Calculated properties

Q: What does DFT (r2SCAN) give for V2SiMoC4 (P3m1) (-1.5% biaxial strain in the (0001) plane, other dimensions held)?
A: The calculated bandgap is 0.00 eV.

Task: estimate the DFT (r2SCAN) result for GdCoAl4Si2 (P4/mmm).
Answer: calculated bandgap 0.00 eV

Q: What does GW (G0W0 from r2SCAN) give for InGa3NP2As (Pmm2) (-1.5% biaxial strain in the (001) plane)?
A: The calculated bandgap is 0.59 eV.

Task: estimate the hybrid DFT (HSE06) result for V$_{2}$Cr$_{2}$Al (R-3m, rhombohedral).
Answer: calculated bandgap 0.00 eV

Task: estimate the HSEsol result for CaZn$_{3}$Al (100) (I4mm, tetragonal) (6.2 Å thick layer).
Answer: calculated bandgap 0.00 eV

Task: estimate the hybrid DFT (HSE06) result for Ca$_{10}$CuAg (I4/mmm, tetragonal) (+2.4% (110) biaxial strain).
Answer: calculated bandgap 0.00 eV

Q: What does hybrid DFT (HSE06) give for Ba$_{3}$CuTa$_{2}$O$_{9}$ (C2/m, monoclinic)?
A: The calculated bandgap is 3.63 eV.

Q: What does r2SCAN+D3(BJ) give for Bi$_{2}$Sb$_{4}$SeTe$_{8}$ (P3m1, trigonal) (shear strain of +4.5% between the [1-100] and [11-20] directions)?
A: The calculated bandgap is 0.17 eV.

Q: What does DFT (PBEsol) give for BaLuP2O8 (P-3m1) (+2% biaxial strain in the (0001) plane)?
A: The calculated bandgap is 0.00 eV.

Q: What does r2SCAN+rVV10 give for RbTlCdI$_{4}$ (P2$_{1}$/m, monoclinic)?
A: The calculated bandgap is 3.16 eV.

Task: estimate the WC result for FeCoC (P2/m, monoclinic) (up-up-down-down spin configuration).
Answer: calculated bandgap 0.00 eV

Q: What does hybrid DFT (HSE06) give for Cu2ZnGeTeS3 (Cm)?
A: The calculated bandgap is 1.13 eV.

Task: estimate the HSE06+D3(BJ) result for Tl$_{3}$Ga$_{3}$Se$_{4}$Te$_{2}$ (Cm, monoclinic).
Answer: calculated bandgap 0.26 eV

Task: estimate the r2SCAN+D4 result for C$_{6}$N$_{6}$O$_{3}$ (P2$_{1}$, monoclinic) (at a pressure of 4 GPa).
Answer: calculated bandgap 2.66 eV

In experiments on unstrained ZrS (NaCl type, Fm-3m), the band gap is 0 eV (a metal, no gap).
Q: What does hybrid DFT (HSE06) give for ZrS (P4/nmm, tetragonal) (under uniaxial strain of +1% in the [100] direction)?
A: The calculated bandgap is 0.00 eV.

When unstrained Ag3PS4 (Pmn21) is measured, the band gap is 2.43 eV (powder, diffuse reflectance).
Task: estimate the evGW0@r2SCAN result for Ag$_{3}$PS$_{4}$ (Pmn2$_{1}$, orthorhombic) (+0.5% (100) biaxial strain).
Answer: calculated bandgap 2.17 eV